perovskite NaOsO3 by r²SCAN+D3 → lattice constant a 5.362 Å, lattice constant b 7.539 Å, lattice constant c 5.294 Å; vs measured: a = 5.338, b = 5.383, c = 7.582 Å (orthorhombic perovskite, single crystal, Pbnm setting, single-crystal XRD, on the paper's own axes)
Nb3WSi2C6 in P3m1, Hf substituting for Nb (site 1 of 3), 1 in 9 by r²SCAN → lattice constant a 3.247 Å, lattice constant c 16.82 Å, mean distance from the doped site to its 4 nearest neighbours 2.145 Å, change in volume per atom 0.673 %
Ni3Sn-type lanthanum trialuminide by PBE0 → lattice constant a 6.612 Å, lattice constant c 4.695 Å; vs measured: a = 6.667, c = 4.616 Å (hexagonal, precipitate in Ti alloy)
tetragonal YZn2Ga2 in P4/nmm by r²SCAN → lattice constant a 4.085 Å, lattice constant c 10.73 Å, density 6.663 g/cm³, mean distance to the nearest neighbour 2.590 Å, mean distance from Ga to its 4 nearest neighbours 2.511 Å
orthorhombic Au6CuAl2 in Fmmm, Pb substituting for Al, 1 out of 6 by r²SCAN → lattice constant a 4.250 Å, lattice constant b 11.25 Å, lattice constant c 12.64 Å, mean distance from the doped site to its 12 nearest neighbours 2.952 Å, change in volume per atom 3.823 %
rhombohedral InAl3N4 in R3m by r²SCAN → lattice constant a 3.191 Å, lattice constant c 31.68 Å
rhombohedral MgTe (magnesium telluride) in R-3m, -0.5% (0001) biaxial strain by r²SCAN+D3(BJ) → lattice constant a 4.594 Å, lattice constant c 21.38 Å, density 3.873 g/cm³, mean distance to the nearest neighbour 2.771 Å, shortest distance from Mg to its first shell of neighbours 2.771 Å, longest distance from Mg to its first shell of neighbours 2.884 Å; vs measured: unstrained MgTe (wurtzite, P63mc): density 3.85 g/cm³
tetragonal CoGa3 in P42/mnm by PBEsol → lattice constant a 6.173 Å, lattice constant c 6.366 Å; vs measured: a = 6.26, c = 6.48 Å (CoGa3 type, tP16)
TiTaC2 in P-3m1 by r²SCAN → lattice constant a 3.115 Å, lattice constant c 15.21 Å, density 9.850 g/cm³, mean distance to the nearest neighbour 2.193 Å
rhombohedral Ga6AlN7 in R3m by r²SCAN → lattice constant a 3.168 Å, lattice constant c 54.32 Å
Fr5CuO2Po in P4/mmm, Cl substituting for Po, 1 in 4 by r²SCAN → lattice constant a 6.127 Å, lattice constant c 9.682 Å, mean distance from the doped site to its 12 nearest neighbours 4.136 Å, change in volume per atom -1.119 %
orthorhombic Ca2SnO4 (calcium orthostannate) in Pbam, Se substituting for Sn, 1 out of 4 by r²SCAN → lattice constant a 5.770 Å, lattice constant b 9.690 Å, lattice constant c 3.288 Å, mean distance from the doped site to its 6 nearest neighbours 2.175 Å, change in volume per atom 0.841 %
orthorhombic SeO2 (selenium dioxide) in Pmc21, +1% (010) biaxial strain by HSE06+D3 → lattice constant a 5.121 Å, lattice constant b 4.477 Å, density 4.079 g/cm³, mean distance to the nearest neighbour 1.676 Å, shortest distance from O to its first shell of neighbours 1.616 Å, longest distance from O to its first shell of neighbours 1.794 Å; vs measured: unstrained SeO2 (downeyite, P42/mbc): density 4.161 g/cm³ (X-ray)
Cd5Hg3Se6Te2 in P1, Bi substituting for Te (next to 2 Cd and 2 Hg), 1 in 4 by r²SCAN → lattice constant a 4.381 Å, lattice constant b 10.00 Å, lattice constant c 11.70 Å, mean distance from the doped site to its 4 nearest neighbours 2.828 Å, change in volume per atom 0.359 %
monoclinic Pb7O4(BO3)Br3 in C2/c by PBEsol → lattice constant a 16.144 Å, lattice constant b 8.915 Å, lattice constant c 21.277 Å, cell angle β 97.06 degrees
hexagonal CeNi2Al3 in P6/mmm by r²SCAN → lattice constant a 5.276 Å; vs measured: a = 5.329, c = 4.052 Å (polycrystal, powder X-ray diffraction)